At the hybrid DFT (HSE06) level, Li$_{3}$NdSb$_{2}$ (P$\bar{3}$m1) shows an intrinsic carrier density at room temperature of 2.2e+18 cm^-3, an intrinsic carrier density at 600 K of 1.2e+19 cm^-3 and an intrinsic carrier density at 900 K of 3e+19 cm^-3.

According to DFT (r2SCAN), AlCoFeSi (Pmmm) has a spontaneous magnetization of 0.043 T and a degree of spin polarisation at the Fermi energy of 37 %.

At the HSE06 with spin–orbit coupling level, AlSe$_{2}$Sn (I4/mcm) shows an intrinsic S$_{aa}$(300 K) of -35 μV K⁻¹, an intrinsic S$_{aa}$(600 K) of -64 μV K⁻¹, an intrinsic S$_{aa}$(900 K) of -85 μV K⁻¹, a Seebeck coefficient along c at zero doping and T = 300 K of 7 μV K⁻¹, a Seebeck coefficient along c at zero doping and T = 600 K of 15 μV K⁻¹ and a Seebeck coefficient along c at zero doping and T = 900 K of 19 μV K⁻¹.

At the DFT (r2SCAN) level, the (001) face of BaSnSr (Pnma) (terminated by Ba over Sn) shows a specific surface energy of 0.53 J/m^2.

At the r2SCAN+rVV10 with HSE06 band edges level, a Sn-site vacancy (V$_\text{Sn}$) in K$_{3}$Na$_{2}$P$_{3}$Sn (Cmce) (remark: further charges may be stable) shows a (+2/+1) CTL above the VBM of 0.52 eV, a (+2/+1) CTL below the CBM of 1.30 eV, a (+1/0) CTL above the VBM of 0.86 eV and a donor ionization energy (+1/0) of 0.97 eV.

According to r2SCAN with HSE06 band edges, Eu on Ca's site in CaSb10O10S6 (C2/c) (in the growth that favours it most) (remark: The perfect crystal gains by a distortion that a defect or a carrier set off in another calculation, so it is probably unstable at 0 K, and these numbers are for the undistorted form) has a defect formation energy at mid-gap of -0.03 eV.

At the DFT (r2SCAN) level, CaMg(AsO4)F (C2/c) shows a largest linear electro-optic coefficient of 0.00 pm/V, a largest product of the cubed refractive index and the Pockels coefficient of 0.00 pm/V and a largest electro-optic n³r normalised to the permittivity along the field of 0.00 pm/V.

According to DD-RSH-CAM, a substitutional Ga impurity at the W site (Ga$_\text{W}$) in 2H-Se$_{2}$W (remark: further charges may be stable) has an acceptor ionization energy (0/-1) of 0.59 eV and a (0/-1) CTL below the CBM of 0.93 eV.

According to RPA@r2SCAN, CrB-type BNb (Cmcm) has an E$_{form}$ of -0.84 eV atom⁻¹.

At the r2SCAN+rVV10 level, AsS$_{3}$Sc$_{4}$ (I4/mmm) shows a mass per unit volume of 3.99 g/cm3, a decomposition energy (negative if stable) of 9 meV atom⁻¹, a cohesive energy of the solid of 5.67 eV atom⁻¹ and a density of states at the Fermi level of 0.44 per eV per atom.

At the r2SCAN+rVV10 level, C$_{4}$H$_{6}$Cl$_{4}$N$_{2}$Te (P$\bar{1}$) shows a m$_{e}$* of 2.20 m0.

At the DFT-LDA level, AsClS (P2$_{1}$/m) shows an average volume per atom of 21.5 Å³ per atom.

According to PBE0, AgBr$_{6}$Cs$_{2}$Tl (Fm$\bar{3}$m) has a calculated minimum direct band gap of 0.78 eV. Experimentally, it has a band gap of 0.95 eV.

At the DFT (r2SCAN) level, Ag$_{6}$Ga$_{5}$Zn (C2/m) shows a resistivity–mean free path product along the worst axis of 12.2 ×10⁻¹⁶ Ω m².

According to DFT (r2SCAN), K$_{3}$N$_{4}$O$_{12}$Rb (R32) has a valence-band hole effective mass within the ab plane of 25 m0.

According to DFT (PBEsol), beta-O$_{3}$Te (at 4 GPa) has an average volume per atom of 11.2 Å³ per atom. Experiment gives O3Te (R-3c) at ambient pressure a volume of 11.27 Å³/atom (diffraction).